First-principles data

| Crystal | Symmetry | Case | Theory | Remark | Result | lab value |
|---|---|---|---|---|---|---|
| KLiTe2 | Pnma, No. 62 | - | r2SCAN+rVV10 | - | E_hull 42 meV/atom; atomization energy per atom 2.82 eV atom⁻¹; theoretical density 3.93 g cm⁻³; E_form (SOC) -0.931 eV atom⁻¹ | - |
| GaNbO4 | C2/m, No. 12 | -0.75% uniaxial strain along [100] | PET-OMat-S (machine-learned potential) | - | strain energy per atom 0.341 meV/atom; σ_uniaxial (tensile > 0) -1.100 GPa | - |
| BS2Tl | R-3m, No. 166 | - | r2SCAN | - | energy separation between the two highest valence bands 0.00 eV | - |
| LaMgNiSn2 | P4/nmm, No. 129 | - | r2SCAN | metallic, and in good metals electrons carry most of the heat | bulk/shear modulus ratio 1.79; compressional wave velocity 4.40 km/s; shear sound velocity 2.49 km/s; average sound speed v_avg 2.77 km/s; Debye characteristic temperature 289 K; minimum lattice thermal conductivity 0.64 W m-1 K-1 | - |
| TiZnAl | P63/mmc | - | PBEsol | - | stiffness matrix element C33 213.2 GPa; stiffness matrix element C44 98.38 GPa; Poisson's ratio (Hill) 0.202; polycrystalline longitudinal sound velocity 6.788 km/s; polycrystalline transverse sound velocity 4.149 km/s; elastic Debye temperature θ_D 552.0 K | - |
| HfS8Ti2Zr | P3m1, No. 156 | -3% uniaxial strain along [11-20], other dimensions held | revTPSS | doubtful: the gap is so narrow that the bands may be crossed or inverted | calculated direct gap E_g,dir 0.394 eV | - |
| a-Al2O3 with a crystalline Mo3HfN4 metal gate, with 4.5 interfacial O atoms per nm² | - | - | r2SCAN | a learned potential made the glass; this method failed its lab check | eWF 5.460 eV | - |
| CoFe7 | P4/mmm, No. 123 | - | r2SCAN | - | Fe-projected mean phonon frequency 225 cm^-1; Co-projected mean phonon frequency 224 cm^-1 | - |
| HfxSm1−xN (x = 0.5) | Fm-3m, No. 225 | chemically disordered alloy | r2SCAN | - | mean Hf–N NN distance 2.31 Å; mean Sm–N NN distance 2.47 Å | - |
| LaCrAs2 | - | (11-20) film, about 8 Å thick (on the ordered crystal's own axes), with Pr for the outermost La | PBEsol | - | net magnetization 1.00 μ_B/atom | - |
| Hf6N2O | P-31m, No. 162 | - | HSE06 | - | enthalpy of formation -1.43 eV atom⁻¹ | - |
| FeGa | Pm-3m | - | PBEsol+SOC | - | highest spin moment of any atom 0.817 Bohr magnetons; largest single-atom μ_orb (magnitude) 0.047 Bohr magnetons | - |
| AtBaHO | Pnma, No. 62 | - | r2SCAN+rVV10 | - | occupation n_5p per Ba atom 5.9; Ba 5p-band center vs. VBM (occupied states) -11.18 eV; occupation n_2p per O atom 5.3; O 2p-band center vs. VBM (occupied states) -2.47 eV; occupation n_1s per H atom 0.3; H 1s-band center vs. VBM (occupied states) -5.12 eV | - |
| CsNbO3 | P21/c, No. 14 | - | r2SCAN | - | enthalpy of formation -2.73 eV atom⁻¹ | - |
| AgAu14Sn | P4/mmm | - | r2SCAN | - | orbital-resolved DOS at E_F for Ag 4d (eV⁻¹ per Ag atom) 0.047; orbital-resolved DOS at E_F for Au 5d (eV⁻¹ per Au atom) 0.11; orbital-resolved DOS at E_F for Sn 5s (eV⁻¹ per Sn atom) 0.16; orbital-resolved DOS at E_F for Sn 5p (eV⁻¹ per Sn atom) 0.54 | - |
| Fe17O32Ti6 | P1, No. 1 | - | r2SCAN+U | - | enthalpy of formation -2.09 eV atom⁻¹ | - |
| MoO6Sr2Ta | Fm-3m, No. 225 | - | r2SCAN+U | - | DOS effective mass m_d* of the conduction band 1.4 m_0; N_c at 300 K 4.3e+19 cm⁻³; gap to the next-higher conduction band in the same spin channel 0.81 eV; hole effective mass m_p* 1.6 m_0; hole DOS mass m_dh 3.1 m_0; effective valence band density of states (300 K) 1.3e+20 cm⁻³ | - |
| MgRu2Sc3 | P4/mmm, No. 123 | - | r2SCAN | - | temperature coefficient of resistance (TCR) at 300 K 0.37 % per K; 77 K resistivity 1.7 micro-ohm cm; ρ_wire (8 nm, 300 K, best of three axes) 18 micro-ohm cm; current-weighted electron mean free path at 300 K 11 nm; Drude relaxation time at 300 K 18 fs; electron thermal conductivity k_e at 300 K (WF law) 60 W m-1 K-1 | - |
| BeCl4KLi | P21/m, No. 11 | - | r2SCAN | - | enthalpy of formation -1.95 eV atom⁻¹ | - |
| AgAsF6 | P-31c, No. 163 | - | r2SCAN | - | ν of the strongest IR band 658 cm^-1; integrated intensity of the strongest infrared absorption band 506 km/mol; total integrated IR intensity 1564 km/mol; highest polar LO phonon frequency 729 cm^-1 | - |
| Y2HfN3 | Immm | - | Meep, on r2SCAN | - | wire-grid polarisation extinction ratio for 365 nm light 9.2 dB; transmission of the wire grid at 365 nm 79 % | - |
| HSiTe | C2/m, No. 12 | - | r2SCAN+rVV10 | - | Te-site V_zz -59.1 ×10²¹ V/m²; EFG asymmetry (Te) 0.45 | - |
| P3221 SiO2(10-10) covered by R-3 MnTiO3(01-12) | - | - | r2SCAN+rVV10 | - | shortest nearest-neighbour distance across the interface 1.62 Å | - |
| C6Cr2Mn21 | P1, No. 1 | - | r2SCAN | - | modulus of elasticity in shear 98.4 GPa; Young's modulus 235 GPa; Poisson's ratio σ 0.19; theoretical density 7.19 g cm⁻³; hydrostatic bulk modulus 127 GPa; universal anisotropy factor A_U 0.04 | - |
| InScZn | P63mc, No. 186 | - | r2SCAN | - | unscreened Drude plasma energy 2.40 eV; minimum unscreened ħω_p over polarizations 1.65 eV; lowest plasmon frequency 12.87 eV; Q_LSP (−ε′/ε″) at 633 nm 0.06; solar absorptivity of the opaque material 46 %; daylight transmittance of a 10 nm film 28 % | - |
| Ir5Zn2GaB2 | P4/mbm | - | r2SCAN | - | ω_p 4.46 eV; root-mean-square Fermi velocity 6.28 ×10⁵ m/s; figure of merit ρ_0λ 17.2 ×10⁻¹⁶ Ω m²; lowest plasma frequency ω_p 3.54 eV; ω_p,max 5.88 eV; ρλ along the most favorable axis 10.3 ×10⁻¹⁶ Ω m² | - |
| CeNpSSe2 | Cmcm, No. 63 | - | HSE06 | - | calculated E_gap 0.40 eV | - |
| Rh2O3(II)-type Fe2O3 | - | - | PBEsol+U | - | highest polar LO phonon frequency 611 cm^-1 | - |
| K4LaNp3S8 | R-3m | - | r2SCAN+rVV10 | - | Np-site μ_spin magnitude (incl. SOC) 3.52 Bohr magnetons; total spin magnetic moment with spin-orbit coupling 11.63 μB per formula unit | - |
| MnSb2O6 | P321 | - | HSE06 | - | calculated E_gap 1.95 eV | MnSb2O6 (P321): band gap 1.78 eV (nanostructure, photoacoustic spectroscopy) |
| CuRuY2 | Fm-3m, No. 225 | - | r2SCAN | - | ω_p 5.15 eV; root-mean-square Fermi velocity 6.18 ×10⁵ m/s; figure of merit ρ_0λ 11.6 ×10⁻¹⁶ Ω m² | - |
| Cd5Se7Zn2 | R3m, No. 160 | +0.5% biaxial strain in the (0001) plane | PBEsol | - | average electron effective mass 0.06 m_0 | - |